Calculated properties

Within WC, Ti3Te2Se in R32 (remark: doubtful: it includes the strain energy of another functional's geometry) is found to have a formation energy from the elements of -0.84 eV/atom.
GaNb3N6 in Pnma was studied in r2SCAN meta-GGA, where its formation energy from the elements equals -0.82 eV/atom.
Li4Al8Nb3VN16 in P21 was studied in r2SCAN meta-GGA, where its formation energy from the elements equals -1.33 eV/atom.
Within DFT-LDA, Au₂Lu in I4/mmm is found to have a formation energy from the elements of -0.90 eV/atom.
Within r2SCAN meta-GGA, Cu₂Ca in P6/mmm is found to have a formation energy from the elements of -0.07 eV/atom.
Within DFT (PBEsol), Al₄Ga₄Sb₅As₃ in P3m1 is found to have a formation energy from the elements of -0.18 eV/atom.
Within r²SCAN+rVV10, MoV₂Se₆ in C2/m is found to have a formation energy from the elements of -0.74 eV/atom.
AuIrTi₄ in P4/mmm was studied in r2SCAN meta-GGA, where its formation energy from the elements equals -0.57 eV/atom.
Within r2SCAN meta-GGA, Y2RhGe2 in P4/mbm is found to have a formation energy from the elements of -0.98 eV/atom.
wittichenite (Cu₃BiS₃) was studied in BLYP, where its formation energy from the elements equals -0.25 eV/atom. In the lab, it shows a formation enthalpy of -210 kJ/mol (at 298 K, by electromotive force measurements).
BiLa₂F₁₁ in Ibam was studied in r2SCAN meta-GGA, where its formation energy from the elements equals -3.31 eV/atom.
BaSn3O4 in P-62c was studied in r²SCANh, where its formation energy from the elements equals -1.84 eV/atom.